DFT results

r2SCAN gives MgGaRhO4 in Imma a bulk elastic modulus of 200 GPa.
r2SCAN predicts that Ca3ScIn4 in P4/mmm has an orbital-resolved DOS at EF for Ca 3d (eV⁻¹ per Ca atom) of 0.28, an orbital-resolved DOS at EF for Sc 3d (eV⁻¹ per Sc atom) of 0.93, an orbital-resolved DOS at EF for In 5s (eV⁻¹ per In atom) of 0.035 and an orbital-resolved DOS at EF for In 5p (eV⁻¹ per In atom) of 0.37.
r2SCAN predicts that KEr(SO4)2 in P21/c has a phonon free energy at 50 K of 89 meV per atom, a phonon free energy at 100 K of 87 meV per atom, a phonon free energy at 200 K of 77 meV per atom, a phonon free energy at 298 K of 60 meV per atom, a phonon free energy at 600 K of -24 meV per atom and a phonon free energy at 1000 K of -186 meV per atom.
Measurements on NbRuB (Pmma) find a Debye temperature of 468 K (from the low-temperature heat capacity). r2SCAN predicts that NbRuB in Pmma (remark: metallic, and in good metals electrons carry most of the heat) has a ratio of bulk modulus to shear modulus of 1.97, a longitudinal acoustic velocity of 7.20 km s⁻¹, a transverse sound velocity of 3.97 km s⁻¹, an average sound speed v_avg of 4.42 km s⁻¹, a TD of 572 K and a κL,min of 1.6 W m-1 K-1.
r²SCAN+rVV10 predicts that RbCeCuCl6 in P-1 has a net magnetization of 0.0 μB/atom.
r2SCAN gives Ni5ZnS in P4/mmm a shear modulus of elasticity of 85.2 GPa, an E-modulus of 223 GPa, a Poisson's coefficient ν of 0.31, a theoretical density of 8.26 g cm⁻³, a B of 193 GPa and a universal elastic anisotropy index of 0.22.
r²SCAN+rVV10 predicts that MgMnSe2 in P-4m2 (temperature: 300 K) has a median mean free path of heat-carrying phonons of 160 nm, a median vg (heat carriers) of 2.3 km s⁻¹ and a median lifetime of heat-carrying phonons of 69 ps.
r2SCAN gives Ag2MnCr2S6 in C2/m a per-atom electron population of the occupied S(3p) states of 4.7 and a sulfur 3p band centre (filled states only, valence band top at zero) of -3.13 eV.
r²SCAN with HSE06 band edges predicts that magnesium replacing gallium in Ag2Ga2TeS3 in C2 (optimal growth conditions for forming the defect) has a midgap formation energy of 0.77 eV.
MACE-MPA-0 (machine-learned potential) gives Mn2NiGaN in P4/mmm a C44 of 61.67 GPa, a ν (Hill average) of 0.285, a longitudinal wave speed cL in a polycrystal of 5.605 km s⁻¹, a transverse elastic wave velocity in the polycrystal of 3.075 km s⁻¹ and a θD from elastic constants of 455.2 K.
r²SCAN+rVV10 gives C8H12CdN8O4 in P21/c an effective mass of holes in the a direction of 1.6 m_0.
r2SCAN gives beta-BaP2O6 (temperature: 300 K) an a-axis phonon thermal conductivity κph of 2.9 W m-1 K-1, a κph ∥ b of 1.1 W m-1 K-1 and a κph ∥ c of 1.1 W m-1 K-1.
r²SCAN+rVV10 gives ThGeTe in I4/mmm a lightness in the CIE L*a*b* color space of 69, a CIE a* of -2, a CIE 1976 b* coordinate of -9 and a C* (CIELAB color) of 9.
r²SCAN+U+rVV10 gives KCaMoCl6 in P-31c a magnitude of e²qQ/h at the Ca site of 0.977 MHz, a highest NQR transition frequency for Ca of 0.209 MHz, an electric field gradient Vzz at Mo of -0.199 ×10²¹ V/m², an electric field gradient asymmetry η at the molybdenum nucleus of 0.00, a magnitude of e²qQ/h at the Mo site of 0.106 MHz and a highest NQR transition frequency for Mo of 0.032 MHz.
r²SCAN+U gives CuO in Pbam a max. AM spin splitting of 0.15 eV, an avg. altermagnetic splitting ΔE_avg of 0.025 eV and an E(lowest non-altermagnetic order) − E(lowest altermagnetic order) of 6.7 meV per magnetic atom.
r2SCAN predicts that NiAgCu2 in P2/m (+1% equibiaxial strain in (100)) has a DOS near EF (about ±0.2 eV) of 0.477 states/eV per atom, a ⟨vF⟩ of 5.367 10⁵ m/s, an E(ε) − E(0) of 1.973 meV per atom and an average of the two in-plane principal stresses (tension taken as positive) of 2.610 GPa.
r²SCAN+SOC gives Sn substituting for Si in BeHfSi in P63/mmc (1 in 24) (remark: doubtful: it includes the strain energy of another functional's geometry) a substitutional energy of 2.0 eV.
r2SCAN predicts that Ba2RhIn2 in C2/m (remark: metallic, and in good metals electrons carry most of the heat) has a ratio of bulk modulus to shear modulus of 2.55, a longitudinal acoustic velocity of 2.79 km s⁻¹, a transverse sound velocity of 1.42 km s⁻¹, an average sound speed v_avg of 1.59 km s⁻¹, a TD of 148 K and a κL,min of 0.31 W m-1 K-1.
HSE06 predicts that the complex formed by the hydrogen interstitial and the silicon vacancy in zircon-type ZrSiO4 (remark: the host may rearrange around v_Si–H_i(0)) has a metastable (0/1-) CTL above the VBM of 2.96 eV and a metastable (0/1-) CTL below the CBM of 3.50 eV.
r²SCAN shifted to the HSE06 gap gives CsHgF4 in C2/c a computed absorption threshold measured from the band-gap energy of 0.02 eV, an E_onset (direct absorption, α = 10/μm) of 2.36 eV, a direct-transition absorption coefficient α(589 nm) of 0.00 per μm and a limiting efficiency of a 0.5-micrometre-thick solar cell based on the direct absorption spectrum of 4.1 %.
r²SCAN+rVV10 gives SrCuAlTe3 in P21/m a stiffness coefficient c44 of 27.5 GPa, a stiffness coefficient c55 of 27.2 GPa, a stiffness coefficient c66 of 29.7 GPa, a stiffness coefficient c15 of 1.4 GPa, a stiffness coefficient c25 of 2.6 GPa and a stiffness coefficient c35 of 6.6 GPa.
HSEsol gives Sr7Ga16PoTe16Se16 in P1 a net magnetization of 0.0 μB/atom.
r2SCAN gives L21 YPd2In a formation enthalpy of -0.9 eV atom⁻¹.
r2SCAN predicts that Zr2FePdBi2 in I-42d (remark: signs depend on the cell's orientation) has a lattice-mediated part of the Pockels coefficient r63 of 2.37 pm/V and a lattice-mediated part of the Pockels coefficient r41 of 1.13 pm/V.
MS2 predicts that cubic BaZrO3 has a C33 of 319 GPa, a C44 of 88.6 GPa and a C66 of 88.6 GPa.
r²SCAN+rVV10 predicts that a SnO/phosphorene van der Waals heterostructure has an areal binding energy of 14.9 meV Å⁻², a vertical distance between the layers of 3.71 Å and a dipole-induced potential step at the interface of -0.132 eV.
r2SCAN predicts that Y3RuAl3Si2 in P-62m has an unscreened intraband plasma energy of 2.11 eV, a minimum unscreened plasma energy over polarizations of 1.88 eV, a position of the lowest plasmon resonance of 15.32 eV, a percentage of solar radiation absorbed by an opaque slab of 51 %, a luminous transmittance T_lum for a 10 nm thin film of 24 % and a width of the hyperbolic frequency range of 0.00 eV.
r²SCAN with HSE06 band edges predicts that the potassium vacancy in K2LiAlP2 in Ibam (optimal growth conditions for forming the defect) (remark: further charges may be stable) has an E_f(q = -1, EF = E_VBM) of 1.36 eV.
r2SCAN predicts that La8RhSb2 in C2/m has a volume of 34 Å³/atom.
r2SCAN gives ScAu2Sb in P4/mmm (remark: metallic, and in good metals electrons carry most of the heat) a ratio of bulk modulus to shear modulus of 4.35, a longitudinal acoustic velocity of 3.41 km s⁻¹, a transverse sound velocity of 1.43 km s⁻¹, an average sound speed v_avg of 1.62 km s⁻¹, a TD of 178 K and a κL,min of 0.48 W m-1 K-1.
r2SCAN gives SrCu2(BO3)2 in I4/mcm a nearest-neighbour B–O distance of 1.36 Å, a nearest-neighbour Cu–O distance of 1.92 Å and a nearest-neighbour Sr–O distance of 2.63 Å.
PET-OMat-S (machine-learned potential) predicts that the (100) surface of Sc3SeS2 in Immm (5.5 Å film) has a γ_surf of 0.9 J/m^2.